Values from experiment

| composition | conventional cell volume, measured |
|---|---|
| C3H6ON10 (P21/c, Z = 4, 293 K, diffraction) | 808.3 Å³, or 10.10 Å³ per atom |
| FeO (wustite, Fm-3m, 8 atoms per cell) | 79.12 Å³, or 9.89 Å³ per atom |
| NbSbRu (F-43m, 12 atoms per cell, experimental value quoted from Evers et al.) | 231.1 Å³, or 19.26 Å³ per atom |
| C6H9P2O6N2Br (P-1, Z = 2, 100 K, diffraction) | 571.5 Å³, or 10.99 Å³ per atom |